* monoclinic O4RhRu (space group P2_1/c): r²SCAN net magnetic moment μ 0.00 Bohr magnetons per atom
* CuMoO4-III (space group P-1), -4.5% biaxial strain in the (010) plane, other dimensions held: r²SCAN (remark: not the ground state; doubtful: two programs disagree under PBEsol) net magnetic moment μ 0.17 Bohr magnetons per atom
* GdSi (space group Pnma): r²SCAN+rVV10 (remark: in its own antiferromagnetic order) net magnetic moment μ 0.00 Bohr magnetons per atom; vs experiment: saturation moment per atom 3.65 μB (single crystal, in a saturating field, 4.2 K, pulsed-field magnetization up to 40 T)
* hexagonal Cl3Np (space group P6_3/m), uniaxial [0001] strain of +1%: AM05+U+SOC net magnetic moment μ 0.91 Bohr magnetons per atom
* tetragonal Cu2F8GdNa (space group I422): r²SCAN+U (remark: the magnetic order is undecided) net magnetic moment μ 0.42 Bohr magnetons per atom
* triclinic Sc2Se5Sr2 (space group P-1): r²SCAN net magnetic moment μ 0.00 Bohr magnetons per atom
* monoclinic Sc5Zn (space group C2/m): r²SCAN net magnetic moment μ 0.00 Bohr magnetons per atom
* tetragonal Ge2La5Si (space group I4/mcm): r²SCAN net magnetic moment μ 0.09 Bohr magnetons per atom
* ScFeB4 (space group Pbam): r²SCAN net magnetic moment μ 0.00 Bohr magnetons per atom
* rhombohedral AlIn2O6V (space group R3): PBEsol+SOC net magnetic moment μ 0.20 Bohr magnetons per atom
* tetragonal Au2CaS2 (space group I4_1/amd): r²SCAN+rVV10 net magnetic moment μ 0.00 Bohr magnetons per atom
* tetragonal AlCoLiNb (space group P4_2/mmc): r²SCAN net magnetic moment μ 0.16 Bohr magnetons per atom
* tetragonal GeNd2Ru2Si (space group P4mm), 4 GPa: r²SCAN (remark: doubtful: the cell isn't fully relaxed) net magnetic moment μ 1.24 Bohr magnetons per atom
* rhombohedral MnS2Te (space group R-3m), +2% biaxial strain parallel to (0001), zero out-of-plane strain: r²SCAN net magnetic moment μ 1.07 Bohr magnetons per atom
* tetragonal Cu2NiTe4Zn (space group I-42m): r²SCAN+rVV10 net magnetic moment μ 0.00 Bohr magnetons per atom
* tetragonal CoP4Sr5 (space group P-4m2): r²SCAN net magnetic moment μ 0.00 Bohr magnetons per atom